{"compound": "TiAl intermetallic", "space_group": "P6̄m2", "method": "PET-OMAD-S (machine-learned potential)", "minimum optical phonon frequency ω_min at the Γ point (imaginary modes negative) [1/cm]": 165.2, "orientation-averaged linear thermal expansion coefficient αL(300 K) [ppm/K]": 11.90, "linear thermal expansion coefficient perpendicular to the c axis at 300 K [ppm/K]": 46.78, "linear thermal expansion coefficient parallel to the c axis at 300 K [ppm/K]": -57.87, "Grüneisen parameter at 300 K": 1.298, "molar heat capacity at constant pressure and 300 K [J/(mol K)]": 46.60, "experiment": "TiAl (L1_0, P4/mmm): linear thermal expansion coefficient = 11 10⁻⁶/K; TiAl (P4/mmm): linear thermal expansion coefficient = 11 10⁻⁶/K (296 to 1273 K), heat capacity = 49.24 J/(mol K) (298 K); TiAl (γ, P4/mmm): linear thermal expansion coefficient = 11 10⁻⁶/K (polycrystal, 300 K)"}
{"compound": "MoB₄ (molybdenum boride)", "space_group": "P6₃/mmc", "method": "PBEsol", "minimum optical phonon frequency ω_min at the Γ point (imaginary modes negative) [1/cm]": 132.4, "orientation-averaged linear thermal expansion coefficient αL(300 K) [ppm/K]": 4.153, "Grüneisen parameter at 300 K": 1.217, "molar heat capacity at constant pressure and 300 K [J/(mol K)]": 71.70, "absolute entropy at 298.15 K [J/(mol K)]": 48.560, "experiment": "MoB4 (phase not stated): linear thermal expansion coefficient = 6.5 10⁻⁶/K"}
{"compound": "ordered Ge₀.₇₅Si₀.₂₅O₂", "space_group": "Cmmm", "method": "PET-OMAD-S (machine-learned potential)", "minimum optical phonon frequency ω_min at the Γ point (imaginary modes negative) [1/cm]": 136.8, "orientation-averaged linear thermal expansion coefficient αL(300 K) [ppm/K]": 5.569, "Grüneisen parameter at 300 K": 1.254, "molar heat capacity at constant pressure and 300 K [J/(mol K)]": 50.28, "absolute entropy at 298.15 K [J/(mol K)]": 37.98}
{"compound": "SrSnO₃ (strontium tin oxide)", "space_group": "Cmcm", "method": "r2SCAN", "minimum optical phonon frequency ω_min at the Γ point (imaginary modes negative) [1/cm]": 93.54, "orientation-averaged linear thermal expansion coefficient αL(300 K) [ppm/K]": 8.125, "Grüneisen parameter at 300 K": 1.383, "molar heat capacity at constant pressure and 300 K [J/(mol K)]": 101.15, "absolute entropy at 298.15 K [J/(mol K)]": 102.95}
{"compound": "FeAs₂ (iron arsenide)", "space_group": "Pnnm", "method": "PET-OMAD-S (machine-learned potential)", "minimum optical phonon frequency ω_min at the Γ point (imaginary modes negative) [1/cm]": 117.2, "orientation-averaged linear thermal expansion coefficient αL(300 K) [ppm/K]": 7.451, "Grüneisen parameter at 300 K": 1.238, "molar heat capacity at constant pressure and 300 K [J/(mol K)]": 68.58, "absolute entropy at 298.15 K [J/(mol K)]": 80.31, "experiment": "heat capacity = 74.4 J/(mol K) (löllingite, natural mineral), standard entropy = 80.06 J/(mol K) (loellingite, 298 K)"}
{"compound": "Al₂SiSe", "space_group": "I4̄2d", "method": "PET-OMAD-S (machine-learned potential)", "minimum optical phonon frequency ω_min at the Γ point (imaginary modes negative) [1/cm]": 88.73, "orientation-averaged linear thermal expansion coefficient αL(300 K) [ppm/K]": 4.896, "Grüneisen parameter at 300 K": 0.582, "molar heat capacity at constant pressure and 300 K [J/(mol K)]": 87.28, "absolute entropy at 298.15 K [J/(mol K)]": 109.32}
{"compound": "beta-SrCN₂", "space_group": "R3̄m", "method": "PBEsol", "minimum optical phonon frequency ω_min at the Γ point (imaginary modes negative) [1/cm]": 202.9, "orientation-averaged linear thermal expansion coefficient αL(300 K) [ppm/K]": 8.046, "linear thermal expansion coefficient perpendicular to the c axis at 300 K [ppm/K]": 12.80, "Grüneisen parameter at 300 K": 0.835, "molar heat capacity at constant pressure and 300 K [J/(mol K)]": 70.88, "absolute entropy at 298.15 K [J/(mol K)]": 86.32}
{"compound": "pyrite-type RuS₂", "space_group": "Pa3̄", "method": "PBEsol", "minimum optical phonon frequency ω_min at the Γ point (imaginary modes negative) [1/cm]": 178.7, "orientation-averaged linear thermal expansion coefficient αL(300 K) [ppm/K]": 5.942, "Grüneisen parameter at 300 K": 1.494, "molar heat capacity at constant pressure and 300 K [J/(mol K)]": 62.19, "absolute entropy at 298.15 K [J/(mol K)]": 55.77, "experiment": "heat capacity = 60.81 J/(mol K) (powder, 298.15 K, adiabatic calorimetry), standard entropy = 48 J/(mol K) (cubic, 298 K)"}
{"compound": "NiAs-type ScTe", "space_group": "P6₃/mmc", "method": "r2SCAN", "minimum optical phonon frequency ω_min at the Γ point (imaginary modes negative) [1/cm]": 119.3, "orientation-averaged linear thermal expansion coefficient αL(300 K) [ppm/K]": 12.25, "linear thermal expansion coefficient perpendicular to the c axis at 300 K [ppm/K]": 11.41, "linear thermal expansion coefficient parallel to the c axis at 300 K [ppm/K]": 13.92, "Grüneisen parameter at 300 K": 1.494, "molar heat capacity at constant pressure and 300 K [J/(mol K)]": 49.58}
{"compound": "LaAuSn intermetallic", "space_group": "F4̄3m", "method": "PBEsol", "minimum optical phonon frequency ω_min at the Γ point (imaginary modes negative) [1/cm]": 110.6, "orientation-averaged linear thermal expansion coefficient αL(300 K) [ppm/K]": 11.16, "Grüneisen parameter at 300 K": 1.783, "molar heat capacity at constant pressure and 300 K [J/(mol K)]": 74.46, "absolute entropy at 298.15 K [J/(mol K)]": 134.31}
{"compound": "TiSi3O8", "space_group": "C2/m", "method": "PBEsol", "minimum optical phonon frequency ω_min at the Γ point (imaginary modes negative) [1/cm]": 129.6, "orientation-averaged linear thermal expansion coefficient αL(300 K) [ppm/K]": 4.274, "Grüneisen parameter at 300 K": 1.140, "molar heat capacity at constant pressure and 300 K [J/(mol K)]": 186.6, "absolute entropy at 298.15 K [J/(mol K)]": 124.6}
{"compound": "cristobalite-type BPO4", "space_group": "I-4", "system": "at 8 GPa", "method": "r2SCAN", "minimum optical phonon frequency ω_min at the Γ point (imaginary modes negative) [1/cm]": 281.6, "orientation-averaged linear thermal expansion coefficient αL(300 K) [ppm/K]": 5.282, "Grüneisen parameter at 300 K": 0.617, "molar heat capacity at constant pressure and 300 K [J/(mol K)]": 74.82, "absolute entropy at 298.15 K [J/(mol K)]": 56.010, "experiment": "BPO4 (I-4) at ambient pressure: linear thermal expansion coefficient = 9.4 10⁻⁶/K (powder, 298 to 1173 K, high-temperature X-ray diffraction)"}
{"compound": "stannite CdCu₂GeS₄", "method": "PBEsol", "minimum optical phonon frequency ω_min at the Γ point (imaginary modes negative) [1/cm]": 57.07, "orientation-averaged linear thermal expansion coefficient αL(300 K) [ppm/K]": 7.324, "Grüneisen parameter at 300 K": 0.893, "molar heat capacity at constant pressure and 300 K [J/(mol K)]": 182.32, "absolute entropy at 298.15 K [J/(mol K)]": 255.60}
{"compound": "TaPtSi (tantalum platinum silicide)", "space_group": "Pnma", "method": "r2SCAN", "minimum optical phonon frequency ω_min at the Γ point (imaginary modes negative) [1/cm]": 44.63, "orientation-averaged linear thermal expansion coefficient αL(300 K) [ppm/K]": 8.190, "Grüneisen parameter at 300 K": 2.337, "molar heat capacity at constant pressure and 300 K [J/(mol K)]": 70.14, "absolute entropy at 298.15 K [J/(mol K)]": 98.91}
{"compound": "PbHfGe₂O₈", "space_group": "Cmmm", "method": "PET-OMAD-S (machine-learned potential)", "minimum optical phonon frequency ω_min at the Γ point (imaginary modes negative) [1/cm]": 61.96, "orientation-averaged linear thermal expansion coefficient αL(300 K) [ppm/K]": 4.955, "Grüneisen parameter at 300 K": 1.044, "molar heat capacity at constant pressure and 300 K [J/(mol K)]": 230.4, "absolute entropy at 298.15 K [J/(mol K)]": 230.3}
{"compound": "ScPd₂Cu intermetallic", "space_group": "P4/mmm", "method": "PBEsol", "minimum optical phonon frequency ω_min at the Γ point (imaginary modes negative) [1/cm]": 144.0, "orientation-averaged linear thermal expansion coefficient αL(300 K) [ppm/K]": 11.62, "Grüneisen parameter at 300 K": 2.039, "molar heat capacity at constant pressure and 300 K [J/(mol K)]": 96.96, "absolute entropy at 298.15 K [J/(mol K)]": 131.36}
{"compound": "TiCoBi intermetallic", "space_group": "F4̄3m", "method": "PBEsol", "minimum optical phonon frequency ω_min at the Γ point (imaginary modes negative) [1/cm]": 206.9, "one-third of the trace of the high-frequency dielectric tensor": 22.16, "orientation-averaged linear thermal expansion coefficient αL(300 K) [ppm/K]": 8.937, "Grüneisen parameter at 300 K": 1.686, "molar heat capacity at constant pressure and 300 K [J/(mol K)]": 70.50, "absolute entropy at 298.15 K [J/(mol K)]": 94.29}
{"compound": "GaB3P2Sb2", "space_group": "Cmm2", "method": "r2SCAN", "minimum optical phonon frequency ω_min at the Γ point (imaginary modes negative) [1/cm]": 105.3, "molar heat capacity at constant pressure and 300 K [J/(mol K)]": 154.00, "absolute entropy at 298.15 K [J/(mol K)]": 158.88}
{"compound": "MgCu₄In intermetallic", "space_group": "F4̄3m", "method": "PET-OMAD-S (machine-learned potential)", "minimum optical phonon frequency ω_min at the Γ point (imaginary modes negative) [1/cm]": 77.83, "orientation-averaged linear thermal expansion coefficient αL(300 K) [ppm/K]": 17.83, "Grüneisen parameter at 300 K": 1.957, "molar heat capacity at constant pressure and 300 K [J/(mol K)]": 147.00, "absolute entropy at 298.15 K [J/(mol K)]": 216.60}
{"compound": "L11 CuAu", "method": "PBEsol", "minimum optical phonon frequency ω_min at the Γ point (imaginary modes negative) [1/cm]": 112.6, "orientation-averaged linear thermal expansion coefficient αL(300 K) [ppm/K]": 14.26, "linear thermal expansion coefficient perpendicular to the c axis at 300 K [ppm/K]": 15.15, "linear thermal expansion coefficient parallel to the c axis at 300 K [ppm/K]": 12.46, "Grüneisen parameter at 300 K": 2.610, "molar heat capacity at constant pressure and 300 K [J/(mol K)]": 50.32, "experiment": "CuAu (phase not stated): heat capacity = 11.9 cal/(mol K) (298.15 K); CuAu (ordered, face-centred tetragonal, P4/mmm): linear thermal expansion coefficient = 13.3 10⁻⁶/K (293 K)"}
{"compound": "Ca4SiGe", "space_group": "R-3m", "method": "PBEsol", "minimum optical phonon frequency ω_min at the Γ point (imaginary modes negative) [1/cm]": 99.75, "orientation-averaged linear thermal expansion coefficient αL(300 K) [ppm/K]": 14.15, "Grüneisen parameter at 300 K": 1.234, "molar heat capacity at constant pressure and 300 K [J/(mol K)]": 144.30, "absolute entropy at 298.15 K [J/(mol K)]": 203.52}
{"compound": "O3-ScNaO₂", "method": "PET-OMAD-S (machine-learned potential)", "minimum optical phonon frequency ω_min at the Γ point (imaginary modes negative) [1/cm]": 162.9, "orientation-averaged linear thermal expansion coefficient αL(300 K) [ppm/K]": 13.84, "linear thermal expansion coefficient perpendicular to the c axis at 300 K [ppm/K]": 11.76, "linear thermal expansion coefficient parallel to the c axis at 300 K [ppm/K]": 18.00, "Grüneisen parameter at 300 K": 1.448, "molar heat capacity at constant pressure and 300 K [J/(mol K)]": 82.32}
{"compound": "Au", "space_group": "R3̄m", "method": "PET-OMAD-S (machine-learned potential)", "minimum optical phonon frequency ω_min at the Γ point (imaginary modes negative) [1/cm]": 35.21, "orientation-averaged linear thermal expansion coefficient αL(300 K) [ppm/K]": 16.04, "Grüneisen parameter at 300 K": 3.234, "molar heat capacity at constant pressure and 300 K [J/(mol K)]": 25.68, "absolute entropy at 298.15 K [J/(mol K)]": 48.52, "experiment": "Au (Fm-3m): linear thermal expansion coefficient = 13.9 10⁻⁶/K (298 K), heat capacity = 25.4 J/(mol K) (298.15 K, evaluated compilation), standard entropy = 11.4 cal/(mol K) (298 K, third-law calorimetry); Au (fcc, Fm-3m): Grüneisen parameter = 3.03 (298 K, from expansion, compressibility and heat capacity)"}
{"compound": "AuAg₂In intermetallic", "space_group": "P4/mmm", "method": "PBEsol", "minimum optical phonon frequency ω_min at the Γ point (imaginary modes negative) [1/cm]": 76.76, "orientation-averaged linear thermal expansion coefficient αL(300 K) [ppm/K]": 19.69, "Grüneisen parameter at 300 K": 2.953, "molar heat capacity at constant pressure and 300 K [J/(mol K)]": 103.80, "absolute entropy at 298.15 K [J/(mol K)]": 186.28}
{"compound": "MgHf₂Sn intermetallic", "space_group": "P4/mmm", "method": "PET-OMAD-S (machine-learned potential)", "minimum optical phonon frequency ω_min at the Γ point (imaginary modes negative) [1/cm]": 125.5, "orientation-averaged linear thermal expansion coefficient αL(300 K) [ppm/K]": 13.82, "Grüneisen parameter at 300 K": 1.890, "molar heat capacity at constant pressure and 300 K [J/(mol K)]": 97.56, "absolute entropy at 298.15 K [J/(mol K)]": 153.60}
{"compound": "AlBNP", "space_group": "Pmc2₁", "method": "r2SCAN", "minimum optical phonon frequency ω_min at the Γ point (imaginary modes negative) [1/cm]": 173.6, "orientation-averaged linear thermal expansion coefficient αL(300 K) [ppm/K]": 3.789, "Grüneisen parameter at 300 K": 0.852, "molar heat capacity at constant pressure and 300 K [J/(mol K)]": 64.40, "absolute entropy at 298.15 K [J/(mol K)]": 47.60}
{"compound": "Ta2Ru", "space_group": "I4/mmm", "method": "PET-OMAD-S (machine-learned potential)", "minimum optical phonon frequency ω_min at the Γ point (imaginary modes negative) [1/cm]": 144.3, "orientation-averaged linear thermal expansion coefficient αL(300 K) [ppm/K]": 6.455, "Grüneisen parameter at 300 K": 1.817, "molar heat capacity at constant pressure and 300 K [J/(mol K)]": 72.69, "absolute entropy at 298.15 K [J/(mol K)]": 108.99}
{"compound": "Mg₃PCl₃", "space_group": "Pm3̄m", "method": "r2SCAN", "minimum optical phonon frequency ω_min at the Γ point (imaginary modes negative) [1/cm]": 100.5, "orientation-averaged linear thermal expansion coefficient αL(300 K) [ppm/K]": 19.19, "Grüneisen parameter at 300 K": 1.772, "molar heat capacity at constant pressure and 300 K [J/(mol K)]": 166.25, "absolute entropy at 298.15 K [J/(mol K)]": 213.85}
{"compound": "AlGaB₂N₄", "space_group": "Pm", "method": "r2SCAN", "minimum optical phonon frequency ω_min at the Γ point (imaginary modes negative) [1/cm]": 204.5, "orientation-averaged linear thermal expansion coefficient αL(300 K) [ppm/K]": 3.529, "Grüneisen parameter at 300 K": 1.077, "molar heat capacity at constant pressure and 300 K [J/(mol K)]": 105.44, "absolute entropy at 298.15 K [J/(mol K)]": 66.768}
{"compound": "ScAlO₃ (scandium aluminum oxide)", "space_group": "R3c", "method": "r2SCAN", "minimum optical phonon frequency ω_min at the Γ point (imaginary modes negative) [1/cm]": 244.2, "orientation-averaged linear thermal expansion coefficient αL(300 K) [ppm/K]": 5.230, "Grüneisen parameter at 300 K": 0.987, "molar heat capacity at constant pressure and 300 K [J/(mol K)]": 87.60, "absolute entropy at 298.15 K [J/(mol K)]": 66.25, "experiment": "ScAlO3 (Pnma): linear thermal expansion coefficient = 9 10⁻⁶/K (283 to 1373 K, high-temperature X-ray powder diffraction)"}
{"compound": "VW intermetallic", "space_group": "Fd3̄m", "method": "PET-OMAD-S (machine-learned potential)", "minimum optical phonon frequency ω_min at the Γ point (imaginary modes negative) [1/cm]": 181.9, "orientation-averaged linear thermal expansion coefficient αL(300 K) [ppm/K]": 5.815, "Grüneisen parameter at 300 K": 1.507, "molar heat capacity at constant pressure and 300 K [J/(mol K)]": 46.64, "absolute entropy at 298.15 K [J/(mol K)]": 59.38}
{"compound": "Be₂AsN₃", "space_group": "Cmc2₁", "method": "PBEsol", "minimum optical phonon frequency ω_min at the Γ point (imaginary modes negative) [1/cm]": 207.4, "one-third of the trace of the high-frequency dielectric tensor": 5.357, "orientation-averaged linear thermal expansion coefficient αL(300 K) [ppm/K]": 4.192, "Grüneisen parameter at 300 K": 0.924, "molar heat capacity at constant pressure and 300 K [J/(mol K)]": 84.18, "absolute entropy at 298.15 K [J/(mol K)]": 53.400}